First-principles data

Measurements on unstrained PbSe (Fm-3m) find a volume of 28.67 Å³/atom (298 K, diffraction). When clausthalite (PbSe) (-3% uniaxial deformation along [001]) is calculated with PBE, the volume is 29.2 Å^3/atom.